Q: What does r2SCAN give for Mg2Ni4Si3 (Cmce)?
A: The energy above hull is 24 meV/atom, the cohesive energy is 4.46 eV/atom, the states at Fermi level is 0.41 per eV per atom, the unenhanced Sommerfeld coefficient is 8.64 mJ/(mol K²) and the density is 5.30 g/cm³.

Task: estimate the r²SCAN+rVV10 result for EuGdAgTe3 (P21/m).
Answer: energy above hull 0.0 meV/atom, cohesive energy 4.28 eV/atom, states at Fermi level 0.15 per eV per atom, unenhanced Sommerfeld coefficient 2.10 mJ/(mol K²), density 7.18 g/cm³ and formation energy with spin-orbit coupling -1.382 eV/atom

Q: What does r2SCAN give for AuPb2 (I4/mcm)?
A: The energy above hull is 0.0 meV/atom, the cohesive energy is 3.10 eV/atom, the states at Fermi level is 0.34 per eV per atom, the unenhanced Sommerfeld coefficient is 2.40 mJ/(mol K²), the density is 12.9 g/cm³ and the formation energy with spin-orbit coupling is -0.041 eV/atom.
Experiment gives it a formation enthalpy of -0.0332 eV per atom (at 298 K, by solution calorimetry in liquid lead).

Task: estimate the r2SCAN result for KBa2TeO6 (P2_1/c, no. 14).
Answer: energy above hull 55 meV/atom, cohesive energy 4.50 eV/atom, states at Fermi level 0.30 per eV per atom, unenhanced Sommerfeld coefficient 7.1 mJ/(mol K²), density 5.29 g/cm³ and formation energy with spin-orbit coupling -2.066 eV/atom

Task: estimate the r2SCAN result for Li4Cd2Sn (R-3m, no. 166).
Answer: energy above hull 2 meV/atom, cohesive energy 2.03 eV/atom, states at Fermi level 0.22 per eV per atom, unenhanced Sommerfeld coefficient 3.57 mJ/(mol K²), density 4.76 g/cm³ and formation energy with spin-orbit coupling -0.356 eV/atom

Q: What does r2SCAN give for Sr2MnPt3Sn4 (P-4m2, no. 115)?
A: The energy above hull is 53 meV/atom, the cohesive energy is 4.43 eV/atom, the states at Fermi level is 0.41 per eV per atom, the unenhanced Sommerfeld coefficient is 9.7 mJ/(mol K²), the density is 9.16 g/cm³ and the formation energy with spin-orbit coupling is -0.726 eV/atom.

Task: estimate the r2SCAN result for SrPt2GeSi (P4/nmm, no. 129).
Answer: energy above hull 20 meV/atom, cohesive energy 5.25 eV/atom, states at Fermi level 0.41 per eV per atom, unenhanced Sommerfeld coefficient 4.80 mJ/(mol K²), density 10.1 g/cm³ and formation energy with spin-orbit coupling -0.894 eV/atom

Q: What does r2SCAN give for Y4C2TeS (P-6m2, no. 187)?
A: The energy above hull is 23 meV/atom, the cohesive energy is 5.91 eV/atom, the states at Fermi level is 0.13 per eV per atom, the unenhanced Sommerfeld coefficient is 2.40 mJ/(mol K²), the density is 5.39 g/cm³ and the formation energy with spin-orbit coupling is -1.291 eV/atom.

Task: estimate the r2SCAN result for WCo5Al4 (P4/mmm, no. 123).
Answer: energy above hull 29 meV/atom, cohesive energy 5.00 eV/atom, states at Fermi level 0.24 per eV per atom, unenhanced Sommerfeld coefficient 5.8 mJ/(mol K²), density 8.26 g/cm³ and formation energy with spin-orbit coupling -0.398 eV/atom

Q: What does r²SCAN+rVV10 give for BaSrNi (C2/m, no. 12)?
A: The energy above hull is 44 meV/atom, the cohesive energy is 3.00 eV/atom, the states at Fermi level is 0.64 per eV per atom, the unenhanced Sommerfeld coefficient is 4.56 mJ/(mol K²) and the density is 3.94 g/cm³.

Task: estimate the r2SCAN result for UTl3 (Pm-3m, no. 221).
Answer: energy above hull 0.0 meV/atom, cohesive energy 2.97 eV/atom, states at Fermi level 0.61 per eV per atom, unenhanced Sommerfeld coefficient 5.80 mJ/(mol K²), density 13.12 g/cm³ and formation energy with spin-orbit coupling -0.072 eV/atom
In the lab, UTl3 (Pm-3m) shows a formation enthalpy of -60.2 kJ/mol (AuCu3 type, 298 K, dynamic differential calorimetry).

Task: estimate the r2SCAN result for Cu2AgGa2 (Cmmm, no. 65).
Answer: energy above hull 96 meV/atom, cohesive energy 3.26 eV/atom, states at Fermi level 0.25 per eV per atom, unenhanced Sommerfeld coefficient 2.95 mJ/(mol K²) and density 8.18 g/cm³